Calculations on CoMnO4 (Cmmm) with r2SCAN (remark: the magnetic order is undecided) yield a largest atomic moment of 2.33 μB, a magnetisation of 0.00 T and a lead of parallel spins over the best other order of -3 meV per magnetic atom. Calculations on MnCrI5 (I-4) with r²SCAN+U yield a largest atomic moment of 4.51 μB, a magnetisation of 0.37 T, a size of the spin polarisation at Fermi level of 100 % and a lead of parallel spins over the best other order of 32 meV per magnetic atom. With PBE, we obtain for Cs2Ba2Cr3F12 (C2/m) a largest atomic moment of 3.00 μB, a magnetisation of 0.41 T and a lead of parallel spins over the best other order of 8 meV per magnetic atom. With r2SCAN, we obtain for CrAsO4 (I41md) a largest atomic moment of 2.31 μB, a magnetisation of 0.00 T and a lead of parallel spins over the best other order of -20 meV per magnetic atom. With r2SCAN, we obtain for La6Mn4Co9Sb (I4/mcm) a largest atomic moment of 3.54 μB, a magnetisation of 0.00 T, a size of the spin polarisation at Fermi level of 0.0 % and a lead of parallel spins over the best other order of -7.1 meV per magnetic atom. Calculations on V3Cr2OsSi2 (P-4m2) with r2SCAN yield a largest atomic moment of 2.15 μB, a magnetisation of 0.56 T and a size of the spin polarisation at Fermi level of 76 %. Calculations on trirutile-type LiMgFeF6 (P42nm) with PBE yield a largest atomic moment of 3.94 μB, a magnetisation of 0.00 T and a lead of parallel spins over the best other order of -1 meV per magnetic atom. Calculations on La2YbY2 (R-3m) with r2SCAN yield a largest atomic moment of 0.33 μB, a magnetisation of 0.06 T, a size of the spin polarisation at Fermi level of 16 % and a lead of parallel spins over the best other order of 40.7 meV per magnetic atom. With r2SCAN, we obtain for Y2FeC2 (Pnma) a largest atomic moment of 1.91 μB, a magnetisation of 0.09 T, a size of the spin polarisation at Fermi level of 10 % and a lead of parallel spins over the best other order of -72 meV per magnetic atom. Calculations on MnFeRe2O8 (P-1) with r²SCAN+U yield a largest atomic moment of 4.10 μB, a magnetisation of 0.60 T and a lead of parallel spins over the best other order of 16 meV per magnetic atom. With r²SCAN+U, we obtain for BaLaCoO4 (I4mm) (remark: the magnetic order is undecided) a largest atomic moment of 2.07 μB, a magnetisation of 0.24 T, a size of the spin polarisation at Fermi level of 100 % and a lead of parallel spins over the best other order of 1 meV per magnetic atom. With r²SCAN+U, we obtain for NiMoO4 (I41md) a largest atomic moment of 1.67 μB, a magnetisation of 0.36 T and a lead of parallel spins over the best other order of 1 meV per magnetic atom. In the lab, NiMoO4 (C2/m) shows an ordered moment of 1.45 μB (for Ni, 1.5 K, neutron powder diffraction). With r²SCAN+U, we obtain for Cr5O6F6 (C2/m) a largest atomic moment of 2.20 μB, a magnetisation of 0.80 T, a size of the spin polarisation at Fermi level of 100 % and a lead of parallel spins over the best other order of 48 meV per magnetic atom. With r2SCAN, we obtain for CeNi4In (F-43m) (remark: the magnetic order is undecided) a largest atomic moment of 0.15 μB, a magnetisation of 0.05 T, a size of the spin polarisation at Fermi level of 5 % and a lead of parallel spins over the best other order of 1 meV per magnetic atom. With PBE, we obtain for KCrO2 (R3m) a largest atomic moment of 2.39 μB, a magnetisation of 0.00 T and a lead of parallel spins over the best other order of -30 meV per magnetic atom. Calculations on Sr7V2H2O9 (Immm) with r2SCAN yield a largest atomic moment of 1.27 μB. With r²SCAN+U, we obtain for CsMnCl3 (R-3m) a largest atomic moment of 4.49 μB, a magnetisation of 0.00 T and a lead of parallel spins over the best other order of -24 meV per magnetic atom. With r2SCAN, we obtain for NbP2O7 (P-1) (remark: the magnetic order is undecided) a largest atomic moment of 0.38 μB, a magnetisation of 0.07 T and a lead of parallel spins over the best other order of 0.0 meV per magnetic atom. Calculations on Cs3CoI5 (I4/mcm) with PBE yield a largest atomic moment of 2.30 μB, a magnetisation of 0.00 T and a lead of parallel spins over the best other order of -1 meV per magnetic atom. With r²SCAN+rVV10, we obtain for CuHgO2 (C2/m) a largest atomic moment of 0.60 μB, a magnetisation of 0.00 T and a lead of parallel spins over the best other order of -31 meV per magnetic atom. Calculations on Li2FeBr4 (Cmmm) with r2SCAN yield a largest atomic moment of 3.57 μB. With r2SCAN, we obtain for EuRhAs (P63/mmc) a largest atomic moment of 6.71 μB, a magnetisation of 0.00 T, a size of the spin polarisation at Fermi level of 0.0 % and a lead of parallel spins over the best other order of -18 meV per magnetic atom. Calculations on CoWCl5 (C2221) with r²SCAN+U+rVV10 yield a largest atomic moment of 2.62 μB, a magnetisation of 0.00 T and a lead of parallel spins over the best other order of -161 meV per magnetic atom. With r²SCAN+U, we obtain for MnFeF5 (C2221) a largest atomic moment of 4.15 μB, a magnetisation of 0.00 T and a lead of parallel spins over the best other order of -86 meV per magnetic atom. With r2SCAN, we obtain for Eu2PCl (R-3m) a largest atomic moment of 6.80 μB, a magnetisation of 1.50 T, a size of the spin polarisation at Fermi level of 98 % and a lead of parallel spins over the best other order of 8 meV per magnetic atom. With r²SCAN+rVV10, we obtain for Pm4S3 (R-3m) (remark: 4f moments left out; the magnetic order is undecided) a largest atomic moment of 0.16 μB, a magnetisation of 0.07 T, a size of the spin polarisation at Fermi level of 27 % and a lead of parallel spins over the best other order of -1 meV per magnetic atom. Calculations on Ti8Co16Ga3Ge4C2 (R-3m) with r2SCAN yield a largest atomic moment of 1.22 μB, a magnetisation of 0.45 T, a size of the spin polarisation at Fermi level of 100 % and a lead of parallel spins over the best other order of 114 meV per magnetic atom. With r2SCAN, we obtain for Ca2MnSbO6 (P21/c) a largest atomic moment of 3.25 μB, a magnetisation of 0.00 T and a lead of parallel spins over the best other order of -5 meV per magnetic atom. Calculations on Zr6Ti4Sb7 (P-31m) with r2SCAN (remark: the magnetic order is undecided) yield a largest atomic moment of 0.21 μB, a magnetisation of 0.00 T, a size of the spin polarisation at Fermi level of 6 % and a lead of parallel spins over the best other order of 0.0 meV per magnetic atom. Calculations on MnCr2S4 (C2/m) with r2SCAN yield a largest atomic moment of 4.22 μB, a magnetisation of 0.00 T and a lead of parallel spins over the best other order of -3 meV per magnetic atom. Experimentally, MnCr2S4 (Fd-3m) has an ordered moment of 4.7 μB (for Mn, at 4.2 K, by neutron diffraction). Experimentally, MnCr2S4 (spinel, Fd-3m) has a saturation moment per atom of 0.186 μB (low temperature, canted Mn sublattice). Calculations on Y6Ni2Pb (Immm) with r2SCAN (remark: the magnetic order is undecided) yield a largest atomic moment of 0.06 μB, a magnetisation of 0.02 T, a size of the spin polarisation at Fermi level of 10 % and a lead of parallel spins over the best other order of 1 meV per magnetic atom. Calculations on Fe2Te (Cmcm) with r²SCAN+rVV10 (remark: the magnetic order is undecided) yield a largest atomic moment of 3.03 μB, a magnetisation of 1.13 T, a size of the spin polarisation at Fermi level of 41 % and a lead of parallel spins over the best other order of 0.2 meV per magnetic atom.